Computed values

Mg2ScNbO6 (R3) by r²SCAN → linear pressure coefficient of Eg 10.6 meV/GPa, calculated volumetric deformation potential of the energy gap -1.77 eV, calculated slope of the minimum direct gap vs. ln(V/V0) -1.50 eV, hydrostatic bulk modulus 168 GPa
ordered GeSe0.5S1.5 (Cm) by r2SCAN+rVV10 → linear pressure coefficient of Eg -220 meV/GPa, calculated volumetric deformation potential of the energy gap 2.51 eV, calculated slope of the minimum direct gap vs. ln(V/V0) 1.32 eV, hydrostatic bulk modulus 11.4 GPa
C8H21NO4S (P-1) by r2SCAN+rVV10 → linear pressure coefficient of Eg 341 meV/GPa, calculated volumetric deformation potential of the energy gap -3.60 eV, calculated slope of the minimum direct gap vs. ln(V/V0) -3.70 eV, hydrostatic bulk modulus 10.6 GPa
AlPS4 (P-42c) by r2SCAN+rVV10 → linear pressure coefficient of Eg -206 meV/GPa, calculated volumetric deformation potential of the energy gap 3.28 eV, calculated slope of the minimum direct gap vs. ln(V/V0) 1.88 eV, hydrostatic bulk modulus 15.9 GPa
BaCa4Se5 (C2/m) by r2SCAN+rVV10 → linear pressure coefficient of Eg -47.6 meV/GPa, calculated volumetric deformation potential of the energy gap 2.36 eV, calculated slope of the minimum direct gap vs. ln(V/V0) 1.51 eV, hydrostatic bulk modulus 49.7 GPa
Tl2BiP2S7 (C2/c) by r2SCAN+rVV10 → linear pressure coefficient of Eg -73.2 meV/GPa, calculated volumetric deformation potential of the energy gap 1.54 eV, hydrostatic bulk modulus 21.0 GPa
Nd3SbO7 (Cmcm) by r²SCAN (remark: 4f levels left out) → linear pressure coefficient of Eg 33.3 meV/GPa, calculated volumetric deformation potential of the energy gap -4.58 eV, calculated slope of the minimum direct gap vs. ln(V/V0) -4.64 eV, hydrostatic bulk modulus 137 GPa
Li2O2 (Cmce) by r²SCAN → linear pressure coefficient of Eg 37.7 meV/GPa, calculated volumetric deformation potential of the energy gap -2.34 eV, calculated slope of the minimum direct gap vs. ln(V/V0) -1.80 eV, hydrostatic bulk modulus 62.1 GPa; vs expt.: Li2O2 (P63/mmc): bulk modulus 94.77 GPa (powder, synchrotron XRD in a diamond anvil cell to 57 GPa)
Ag2Te4O11 (P-1) by r²SCAN → linear pressure coefficient of Eg 35.6 meV/GPa, calculated volumetric deformation potential of the energy gap -3.16 eV, calculated slope of the minimum direct gap vs. ln(V/V0) -2.59 eV, hydrostatic bulk modulus 88.9 GPa
Al2O3 (P-31c) by r²SCAN → linear pressure coefficient of Eg 52.7 meV/GPa, calculated volumetric deformation potential of the energy gap -10.9 eV, calculated slope of the minimum direct gap vs. ln(V/V0) -10.9 eV, hydrostatic bulk modulus 206 GPa; vs expt.: Al2O3 (phase not stated): bulk modulus 254 GPa (298 K, adiabatic)
Bi2MgF12 (P-1) by r2SCAN+rVV10 → linear pressure coefficient of Eg -33.2 meV/GPa, calculated volumetric deformation potential of the energy gap 0.90 eV, calculated slope of the minimum direct gap vs. ln(V/V0) 0.90 eV, hydrostatic bulk modulus 27.0 GPa
MnPO4 (C2/c) by r2SCAN+U → linear pressure coefficient of Eg -22.0 meV/GPa, calculated volumetric deformation potential of the energy gap 1.65 eV, normalized volume derivative of the magnetic moment, (V/M)(dM/dV) 0.11, hydrostatic bulk modulus 75.3 GPa
Sr3Cu2RhO9 (P-3m1) by r²SCAN → linear pressure coefficient of Eg 18.2 meV/GPa, calculated volumetric deformation potential of the energy gap -2.79 eV, normalized volume derivative of the magnetic moment, (V/M)(dM/dV) 0.16, hydrostatic bulk modulus 153 GPa
CaWBO5 (C2/c) by r2SCAN+U → linear pressure coefficient of Eg -22.1 meV/GPa, calculated volumetric deformation potential of the energy gap 3.62 eV, calculated slope of the minimum direct gap vs. ln(V/V0) 3.64 eV, normalized volume derivative of the magnetic moment, (V/M)(dM/dV) 0.07, hydrostatic bulk modulus 164 GPa
KY(CO3)2 (C2/c) by r²SCAN → linear pressure coefficient of Eg 45.2 meV/GPa, calculated volumetric deformation potential of the energy gap -2.58 eV, calculated slope of the minimum direct gap vs. ln(V/V0) -2.58 eV, hydrostatic bulk modulus 57.0 GPa
BaSn2S3 (P2_1/m) by r2SCAN+rVV10 → linear pressure coefficient of Eg -38.5 meV/GPa, calculated volumetric deformation potential of the energy gap 1.35 eV, calculated slope of the minimum direct gap vs. ln(V/V0) 1.35 eV, hydrostatic bulk modulus 35.0 GPa